First-principles data

| crystal | symmetry | system | method | remark | result | observed |
|---|---|---|---|---|---|---|
| RePd6Au2 | C2/m | +0.5% biaxial strain in the (010) plane | r2SCAN meta-GGA | - | volume 15.4 Å³ per atom | - |
| KVO3 (potassium metavanadate) | P4mm, #99 | - | HSE06 hybrid DFT | - | calculated band gap 1.08 eV | KVO3 (Pbcm): band gap 3.1 eV (powder, 295 K, diffuse reflectance) |
| Sc4CS3 | Cmmm, #65 | - | r2SCAN meta-GGA | - | energy of formation -1.86 eV per atom | - |
| Ba2PtCuN | P4/mmm, #123 | - | MACE-MPA-0 (machine-learned potential) | - | energy of formation -0.29 eV per atom | - |
| InAlN2 | P3m1 | -1% biaxial strain in the (11-20) plane | r2SCAN meta-GGA | - | strain normal to the (11-20) plane 0.798 % | - |
| YCoGe3 | I4mm, #107 | - | r2SCAN meta-GGA | - | states at the Fermi level 0.30 per eV per atom | - |
| Mo2O4(P2O7) | Pnma, #62 | S_{O} center, Wyck. 4c, x/a = 0.05, y/b = 0.25, z/c = 0.08 | r2SCAN with HSE06 band edges | - | unpaired electrons (charge +4) 0.00; unpaired electrons (charge +3) 1; unpaired electrons (charge 0) 0.00 | - |
| Ga2SnTe | I-42d | at 300 K | r2SCAN+rVV10 | - | frequency below which heat is carried in 100 nm grains (50%) 54 cm-1; frequency below which heat is carried in 100 nm grains (90%) 98 cm-1 | - |
| ZnCrF5 | C2/c | - | r2SCAN+U shifted to the HSE06 gap | - | refractive index at long wavelengths 1.54; electronic permittivity 2.38; refractive index at 589 nm 1.55; birefringence at long wavelengths 0.039; birefringence at 589 nm 0.041; Abbe number 59 | - |
| InVMo2O8 | P-3m1, #164 | - | r2SCAN+U | - | electron density of states mass 15 m_e; effective density of conduction states at 300 K 1.4e+21 per cm³; distance to the next conduction band of its spin 0.72 eV; hole mass 6.9 m_e; hole density of states mass 11 m_e; effective density of valence states at 300 K 9.8e+20 per cm³ | - |
| elpasolite-type Cs2NaAlF6 | - | - | DFT (PBEsol) | - | volume 15.8 Å³ per atom | Cs2NaAlF6 (R-3m): volume 16.46 Å³/atom (diffraction) |
| a-Te-S-Ge (35 at.% S and 20 at.% Ge, balance Te) | - | - | r2SCAN+rVV10 | a learned potential made the glass; the alloy has partly unmixed | density 4.35 g/cm³ | - |
| RaCoPoO6 | C2, #5 | - | r2SCAN+U | - | electron mass (at 10° from the normal to the bc plane) 5.4 m_e; electron mass (along b) 20 m_e; electron mass (at 10° from c) 22 m_e | - |
| Fe2Co2Pt3 | Cmmm, #65 | - | r2SCAN meta-GGA | - | reflectance (450 nm) 62 %; reflectance (550 nm) 63 %; reflectance (633 nm) 63 %; reflectance (650 nm) 63 % | - |
| TiPt5P | P4/mmm | +2% biaxial strain in the (001) plane | r2SCAN meta-GGA | doubtful | energy relative to the unstrained cell 11.70 meV/atom | - |
| MnRuP4 | P2/m, #10 | - | vdW-DF-cx | - | net moment 0.17 μB per atom | - |
| Y2O2(SO4) | C2/c | at 600 K | r2SCAN meta-GGA | - | lattice thermal conductivity 2.4 W/(m K); isotopically pure lattice thermal conductivity 2.4 W/(m K); lattice thermal conductivity in 100 nm grains 2.2 W/(m K); lattice thermal diffusivity 0.78 mm²/s; isochoric heat capacity 3.11 MJ/(m³ K); heat capacity weighted anharmonic linewidth percent of frequency 3.8 | - |
| Zr3Al | Pm-3m, #221 | (111) face | r2SCAN meta-GGA | on (111), O next to Zr, H to Al and Zr | energy of H2O's fragments side by side in r2SCAN -3.05 eV | - |
| Sr2CaPtO6 | P2_1/c, #14 | - | r2SCAN meta-GGA | - | rms displacement at 298 K (Pt, a) 0.059 Å; rms displacement at 298 K (Pt, b) 0.059 Å; rms displacement at 298 K (Pt, c) 0.057 Å; rms displacement at 298 K (O, a) 0.096 Å; rms displacement at 298 K (O, b) 0.098 Å; rms displacement at 298 K (O, c) 0.097 Å | - |
| ZrTa2B6 | P6/mmm, #191 | temperature: 1600 | PET-MAD | - | difference between the largest and the smallest expansion along the cell's axes, from 300 K to 1600 K, in dynamics under a universal potential 0.1 10⁻⁶/K | - |
| CaLaNi2Si4 | Amm2 | - | r2SCAN meta-GGA | metallic, and in good metals electrons carry most of the heat | bulk over shear modulus 1.65; longitudinal sound speed 6.30 km/s; transverse sound speed 3.65 km/s; mean sound speed 4.05 km/s; Debye temperature 465 K; minimum lattice thermal conductivity 1.1 W/(m K) | - |
| vertical In2Se3-oct/PtSe2 heterostructure of monolayers | - | - | r2SCAN+rVV10 with HSE06 band edges | this method failed a lab check: barrier for holes | hole barrier from the lower sheet into the upper 0.941 eV | - |
| Mg3Ni4In2 | P-3m1, #164 | - | r2SCAN meta-GGA | - | permittivity at 633 nm (ε1) -1.8; permittivity at 633 nm (ε2) 9.8 | - |
| Sc2In2Y3N7 | R3m, #160 | - | DFT (PBEsol) | - | mean electron mass 0.43 electron masses | - |
| Cu2Cd0.625Zn0.375GeS4 | Pmn2_1, #31 | disordered solid solution | HSE06 hybrid DFT | - | calculated band gap with spin-orbit coupling 1.70 eV; calculated gap bowing 0.02 eV | - |
| LaZrN2 | R-3m | +0.75% biaxial strain in the (0001) plane | r2SCAN meta-GGA | - | volume 14.8 Å³ per atom | - |
| Sc6FeAs2 | P-62m, #189 | - | r2SCAN meta-GGA | - | unscreened plasma energy of free electrons 1.85 eV; least unscreened plasma energy over polarisations 1.72 eV; lowest plasmon 15.84 eV; sunlight absorbed by an opaque piece 51 %; daylight through a 10 nm film 35 %; width of hyperbolic range 0.00 eV | - |
| KZn4Sb3O12 | R3, #146 | 121Sb Mössbauer parameters | r2SCAN meta-GGA | - | isomer shift against InSb (Sb) 7.79 mm/s; quadrupole coupling (Sb) 2.19 mm/s; field gradient Vzz (Sb) -5.00 ×10²¹ V/m²; field gradient's asymmetry (Sb) 0.78 | - |
| CaIn15Sn4 | P4/mmm | - | r2SCAN meta-GGA | - | resistivity times mean free path along worst axis 15.9 ×10⁻¹⁶ Ω m² | - |
| Ta4Mo3Ir | Pmmm, #47 | - | r2SCAN meta-GGA | - | bulk modulus 255 GPa | - |
| ordered GaP0.8Sb0.2 | R3m, #160 | at 3 GPa | r2SCAN meta-GGA | - | change in volume -3.505 % | - |
| CuBa2Fe2N3 | C2/c | - | HSE06 hybrid DFT | - | energy of formation -0.55 eV per atom | - |